DFT results

Formula, Symmetry, Case, Theory, Theoretical energy gap [eV], measured
gamma-Ti3O5, C2/c, -3.6% strain applied along the [100] axis, GGA-PBEsol, 0.0, "unstrained Ti3O5 (C2/m): band gap = 0.3 eV (single crystal, 295 K, onset of optical conductivity from polarized reflectivity)"
C2H5FeN2O2S, P21/c, -, r²SCAN+rVV10, 1.9, -
B1 Ga2 In1 P4, Pm, -, r²SCAN, 0.7, -
La5O2NS4, C2/m, -, HSE, 2.3, -